According to rigid-ion Morse (force field), ordered Mg0.5Zn0.5O (No. 160) (under biaxial strain of +1.5% in the (0001) plane) has a minimum optical phonon frequency ω_min at the Γ point (imaginary modes negative) of 119.8 1/cm. At the DFT (PBEsol) level, scandium indium aluminum nitride (Sc2InAlN4) (No. 166) shows a minimum optical phonon frequency ω_min at the Γ point (imaginary modes negative) of 119.2 1/cm, a direction-averaged lattice contribution to the thermal conductivity at room temperature of 9.150 W m⁻¹ K⁻¹, a phonon thermal conductivity κph in the plane normal to c at room temperature of 10.73 W m⁻¹ K⁻¹, a lattice thermal conductivity parallel to c (300 K) of 5.992 W m⁻¹ K⁻¹ and an isotropic average of the lattice thermal conductivity tensor at room temperature in the absence of isotopic disorder of 9.156 W m⁻¹ K⁻¹. At the DFT (PBE) level, the Ni-Cu-Al compound NiCuAl2 (No. 123) shows a minimum optical phonon frequency ω_min at the Γ point (imaginary modes negative) of 83.13 1/cm. At the DFT (PBEsol) level, ordered Nb0.5Ta0.5Mo (No. 65) shows a minimum optical phonon frequency ω_min at the Γ point (imaginary modes negative) of 92.75 1/cm, an EPC constant λ of 0.305 and an electronic mean free path at room temperature of 13.64 nm. Experiment gives InP (F-43m) a thermal conductivity of 68 W/(m K) (300 K, handbook value). Experiment gives InP (phase not stated) a thermal conductivity of 0.68 W/(cm K) (substrate, typical value). Experiment gives InP (zincblende, F-43m) a thermal conductivity of 70 W/(m K) (298 K). At the DFT (PBEsol) level, wurtzite indium(III) phosphide shows a minimum optical phonon frequency ω_min at the Γ point (imaginary modes negative) of 52.03 1/cm, a direction-averaged lattice contribution to the thermal conductivity at room temperature of 57.65 W m⁻¹ K⁻¹, a phonon thermal conductivity κph in the plane normal to c at room temperature of 58.46 W m⁻¹ K⁻¹, a lattice thermal conductivity parallel to c (300 K) of 56.02 W m⁻¹ K⁻¹ and an isotropic average of the lattice thermal conductivity tensor at room temperature in the absence of isotopic disorder of 58.10 W m⁻¹ K⁻¹. At the DFT (PBE) level, ordered Sc0.5Al0.5N (No. 115) (under biaxial strain of -1.6% in the (001) plane) shows a minimum optical phonon frequency ω_min at the Γ point (imaginary modes negative) of 260.0 1/cm. According to DFT (PBEsol), the Ir-Cu-Al compound IrCuAl2 (No. 123) has a minimum optical phonon frequency ω_min at the Γ point (imaginary modes negative) of 120.9 1/cm, a phonon contribution to the basal-plane electrical resistivity at room temperature of 12.31 μΩ-cm, a phonon-limited electrical resistivity ρc at room temperature of 10.45 μΩ-cm and an electronic mean free path at room temperature of 17.06 nm. At the DFT (PBEsol) level, TaWCo6 (P-6m2) shows a minimum optical phonon frequency ω_min at the Γ point (imaginary modes negative) of 109.4 1/cm, a phonon contribution to the basal-plane electrical resistivity at room temperature of 17.86 μΩ-cm, a phonon-limited electrical resistivity ρc at room temperature of 11.03 μΩ-cm, an EPC constant λ of 0.212 and an electronic mean free path at room temperature of 8.415 nm. At the DFT (PBEsol) level, ordered Si0.5Ge0.25Sn0.25 (No. 25) (+2.25% biaxial (001) strain at constant perpendicular cell length) shows a minimum optical phonon frequency ω_min at the Γ point (imaginary modes negative) of 79.66 1/cm. At the DFT (PBEsol) level, sodium thallium oxide (NaTlO2) (No. 166) shows a minimum optical phonon frequency ω_min at the Γ point (imaginary modes negative) of 132.3 1/cm, a direction-averaged lattice contribution to the thermal conductivity at room temperature of 5.383 W m⁻¹ K⁻¹, a phonon thermal conductivity κph in the plane normal to c at room temperature of 6.288 W m⁻¹ K⁻¹, a lattice thermal conductivity parallel to c (300 K) of 3.572 W m⁻¹ K⁻¹ and an isotropic average of the lattice thermal conductivity tensor at room temperature in the absence of isotopic disorder of 5.389 W m⁻¹ K⁻¹. According to DFT (PBEsol), CsCl-type RuSi (Pm-3m) (+2% biaxial strain in the (001) plane) has a minimum optical phonon frequency ω_min at the Γ point (imaginary modes negative) of 213.6 1/cm. At the DFT (PBEsol) level, gold silver antimonide (AuAg2Sb) (No. 164) shows a minimum optical phonon frequency ω_min at the Γ point (imaginary modes negative) of 40.73 1/cm, a phonon contribution to the basal-plane electrical resistivity at room temperature of 12.36 μΩ-cm, a phonon-limited electrical resistivity ρc at room temperature of 16.74 μΩ-cm, an EPC constant λ of 0.704 and an electronic mean free path at room temperature of 8.091 nm. At the SevenNet-0 (machine-learned potential) level, NaKO (F-43m) shows a minimum optical phonon frequency ω_min at the Γ point (imaginary modes negative) of 143.0 1/cm. At the SevenNet-l3i5 (machine-learned potential) level, ordered Hf1.5Zr0.5N (No. 38) shows a minimum optical phonon frequency ω_min at the Γ point (imaginary modes negative) of 36.39 1/cm. At the DFT (PBEsol) level, Cu3Au-type Cu3Pt (+1.5% biaxial (111) strain at constant perpendicular cell length) shows a minimum optical phonon frequency ω_min at the Γ point (imaginary modes negative) of 132.4 1/cm. At the DFT (r2SCAN) level, HfVNb2N4 (P-6m2) shows a minimum optical phonon frequency ω_min at the Γ point (imaginary modes negative) of 105.8 1/cm.